tetragonal Zr2FePdCu2In2 in P-4m2 / r²SCAN + spin-orbit coupling / magnetic anisotropy constant: 0.064 MJ/m³ / magnetic anisotropy energy: 0.054 meV per magnetic atom
orthorhombic TaTe5 in Cmcm / vdW-DF-cx / density: 7.61 g/cm³ / energy above competing phases: 52 meV/atom / states at Fermi level: 0.49 per eV per atom
tetragonal La2MgAg3Sn4 in P-4m2 / r2SCAN / volume: 25.0 Å³ per atom
trigonal YRh3In2 in P-3m1 / r2SCAN / shear modulus: 61 GPa / Young's modulus: 161 GPa
tetragonal WFe14Al in P4/mmm / r2SCAN / mean Bader basin volume (W): 15.3 Å³ / mean Bader basin volume (Fe): 12.1 Å³ / mean Bader basin volume (Al): 7.8 Å³
α-Cr, Y substitutional (YCr), 1 in 32 / r2SCAN / substitution energy: 3.99 eV
VZn3/6H-SiC(0001) contact / r2SCAN / interface energy: 1.64 J/m²
rhombohedral La6IrCoPt2 in R3, neutral La-on-Pt antisite (LaPt) (next to 1 Ir and 6 La), 30-atom cell / SG4 / density of states within about 0.4 eV of the Fermi level: 0.932 states/eV per atom
TiSi2(111) (Fddd) covered by NaCl-type LaBi(100), fit 2 / r²SCAN+rVV10 / work of separation: 1.14 J/m² / shortest distance across: 2.75 Å / contact potential: -0.791 eV
galenobismutite (PbBi2S4) / HSEsol / magnetic moment: 0.00 μB per atom
monoclinic WAlO4 in C2/m, -1% biaxial strain in the (001) plane / r2SCAN / volume: 9.8 Å³ per atom; vs experimental value: unstrained WAlO4 (C2/m): volume 9.78 Å³/atom (diffraction)
CaTa4O11 in P6322 / vdW-DF2 / lattice constant a: 6.371 Å / lattice constant c: 12.499 Å; vs experimental value: a = 6.23, c = 12.22 Å (calciotantite)